Crystal & Space group & System & Functional & Remark & Result & measured \\
\hline
iron(II) niobate & P2$_1$/c & - & r2SCAN+U & - & electron occupation of the 3d subshell per iron atom 6.1; mean energy of the filled iron 3d states measured from the valence band edge -3.55 eV; electron occupation of the 4d subshell per niobium atom 2.5; mean energy of the filled niobium 4d states measured from the valence band edge -5.50 eV; electron occupation of the 2p subshell per oxygen atom 4.9; mean energy of the filled oxygen 2p states measured from the valence band edge -4.27 eV & - \\
LaYSc & P4/nmm & - & r2SCAN & - & average QTAIM atomic volume of La 37.7 Å^3; average QTAIM atomic volume of Y 29.6 Å^3; average QTAIM atomic volume of Sc 29.8 Å^3 & - \\
La2Cu2GeZn & P-6m2 & - & r2SCAN & - & electronic DOS in a window of about ±0.2 eV centered on the Fermi energy 0.849 states/eV per atom; free-carrier plasma energy averaged over all directions 3.087 eV; in-plane Drude plasma frequency 3.238 eV; c-axis Drude plasma frequency 2.762 eV; directionally averaged resistivity–mean free path product 18.98 10⁻¹⁶ Ω m²; ρλ perpendicular to the c-axis 20.01 10⁻¹⁶ Ω m² & - \\
γ-aluminum oxyhydroxide & Cmc2$_1$ & - & r2SCAN & signs depend on the cell's orientation & nonlinear optical coefficient d$_{32}$ 0.89 pm/V; nonlinear optical coefficient d$_{33}$ 0.53 pm/V; nonlinear optical coefficient d$_{31}$ -0.10 pm/V & - \\
Ca$_3$Rh$_2$Bi$_3$ & Cmcm & - & PBEsol & - & ρ 7.96 g/cm^3; density of states at the Fermi level 0.51 per eV per atom & - \\
Mg$_2$Fe$_{12}$P$_7$ & Pm & - & r2SCAN & - & magnetic moment per atom 0.01 μB/atom & - \\
(130)-oriented Ti$_4$GaN$_2$ surface & Cmcm & - & r2SCAN & - & vacuum work function 3.84 eV & - \\
RuGe & Pm-3m & - & LDA & doubtful: differences from other cells or methods may come from unequal k-meshes, smearings or other settings & average linear thermal expansion coefficient at 300 K 8.922 ×10⁻⁶ K⁻¹; average Grüneisen parameter at 300 K 2.314 & - \\
Sb(0001) on top of tetragonal zirconia-structured HfO$_2$(101) & - & - & r2SCAN+rVV10 & this method failed a lab check: a work of adhesion's change between two substrates & W$_{sep}$ 0.34 J/m²; interfacial work of adhesion (bounded above by 2γ of the metal) 0.34 J/m²; equilibrium contact angle 82 degrees & - \\
Li$_3$MnPtO$_6$ & C2 & - & r2SCAN & - & average QTAIM atomic volume of Li 3.0 Å^3; average QTAIM atomic volume of Mn 6.5 Å^3; average QTAIM atomic volume of Pt 11.8 Å^3; average QTAIM atomic volume of O 13.1 Å^3 & - \\
La$_6$GeAs$_2$Te$_3$ & C2/m & - & r2SCAN+rVV10 & - & average QTAIM atomic volume of La 24.0 Å^3; average QTAIM atomic volume of Ge 37.1 Å^3; average QTAIM atomic volume of As 36.2 Å^3; average QTAIM atomic volume of Te 42.8 Å^3 & - \\
MgS$_2$ & Pa-3 & (001) plane strained biaxially by -2% & PET-OMAD-S (machine-learned potential) & - & cell volume per atom 18.1 Å³/atom & - \\
La$_2$RuCu$_3$Ga$_4$ & P-4m2 & - & r2SCAN & - & 450 nm reflectance 53 %; 550 nm reflectance 57 %; 633 nm reflectance 61 %; 650 nm reflectance 62 % & - \\
CaGa$_2$(SeO$_3$)$_4$ & P-1 & - & r2SCAN & - & average Ca Bader charge 1.70 e; average Ga Bader charge 2.05 e; average Se Bader charge 2.09 e; average O Bader charge -1.18 e & - \\
RuAl8 & I4/mmm & - & r2SCAN & - & 450 nm reflectance 65 %; 550 nm reflectance 67 %; 633 nm reflectance 71 %; 650 nm reflectance 71 % & - \\
Fe$_5$Ge$_2$ & Ibam & ε$_{biax}$ = +2% in the (001) plane, all other strains zero & PBEsol & - & average nearest-neighbour interatomic distance 2.465 angstrom; shortest Fe–X distance (X in the first shell) 2.463 angstrom; d$_{max}$ from Fe to its first coordination shell 2.909 angstrom & - \\
CaPdPtGa$_5$ & Imm2 & - & r2SCAN & - & unscreened free-electron (Drude) plasma energy 5.21 eV; smallest eigenvalue of the unscreened plasma frequency tensor 4.64 eV; energy of the lowest plasmon mode 14.22 eV; Q$_{LSP}$ (−ε′/ε″) at 633 nm 0.48; solar absorptance of an opaque sample 34 %; visible light transmittance of a 10 nm film 20 % & - \\
WP2 & C2/m & +3% biaxial strain in the (100) plane & r2SCAN & without LO-TO splitting & highest Γ-point phonon frequency 474 1/cm & unstrained WP2 (C2/m): highest zone-centre phonon 508 cm⁻¹ (single crystal, Raman scattering) \\
BaGaAsO & P6$_3$mc & 300 K & r2SCAN & - & lattice contribution to the thermal conductivity parallel to a 7.5 W m⁻¹ K⁻¹; lattice thermal conductivity along the b axis 7.5 W m⁻¹ K⁻¹; c-axis lattice thermal conductivity 3.8 W m⁻¹ K⁻¹ & - \\
NaPd$_4$Zn$_8$ & I4/mmm & - & r2SCAN & - & cell volume per atom 15.7 Å³/atom & - \\
SrMgZn$_2$Ge$_2$ & P-3m1 & neutral germanium self-interstitial ($\mathrm{Ge_{i}}$), 24-atom supercell, referenced to the pure elements & MACE-MPA-0 (machine-learned potential) & - & defect formation energy 1.97 eV & - \\
CsAs$_2$Se$_3$ & Pnma & - & r2SCAN+rVV10 & - & enthalpy of formation -0.56 eV/atom & - \\
CeCr(BO$_3$)$_2$ & R-3 & - & r2SCAN+U & - & hull distance 7 meV atom⁻¹; ρ 4.71 g/cm^3 & - \\
CaLa$_2$ZnN & P4/mmm & - & r2SCAN+rVV10 & - & calculated bandgap 0.00 eV & - \\
Li2SrSiSe4 & I-42m & - & r2SCAN+rVV10 & - & ρ 3.97 g/cm^3; energy above the convex hull of competing phases -28 meV atom⁻¹; E$_{coh}$ 3.99 eV/atom & - \\
TaNbPdSe$_6$ & Cm & - & HSE06 & - & calculated bandgap 0.00 eV & - \\
K$_2$FeAlB$_2$P$_4$O$_{16}$(OH)$_2$ & P1 & - & r2SCAN+U & - & enthalpy of formation -2.48 eV/atom & - \\
Ca2MgSbN & P4/mmm & electrons & r2SCAN + SOC & The undoped crystal's own electrons and holes change the coefficient by 10 μV/K or more up to 10¹⁹ per cm³ at 300 K, up to 10¹⁹ at 600 K and up to 10²⁰ at 900 K, and the second set's often at heavier doping and lower temperature too. Those values, of which some even have their sign reversed, hang on the gap, and on giving electrons and holes the same relaxation time. r2SCAN usually makes a gap too narrow. HSE06 gives these bands a gap of 0.05 eV & Seebeck coefficient α for a doping density of 1e+18/cm³ at 900 K 18 μV K⁻¹; Seebeck coefficient α for a doping density of 1e+19/cm³ at 900 K -12 μV K⁻¹; Seebeck coefficient α for a doping density of 1e+20/cm³ at 900 K -106 μV K⁻¹ & - \\
FeMoO₄F & C2/c & - & r2SCAN+U & - & minimum Mo–O interatomic distance 1.76 angstrom; minimum Fe–F interatomic distance 1.96 angstrom & - \\
Rb$_4$Ni$_3$F$_{10}$ & I4/mmm & - & r2SCAN+U & - & enthalpy of formation -2.69 eV/atom & - \\
MoIrNi & P2$_1$/m & (001) plane strained biaxially by -1% & HSEsol & - & cell volume per atom 12.8 Å³/atom & - \\
Sr3ZnNiO6 & R-3c & at 600 K & r2SCAN+U & - & lattice contribution to the thermal conductivity parallel to a 2.2 W m⁻¹ K⁻¹; lattice thermal conductivity along the b axis 2.2 W m⁻¹ K⁻¹; c-axis lattice thermal conductivity 3.0 W m⁻¹ K⁻¹ & - \\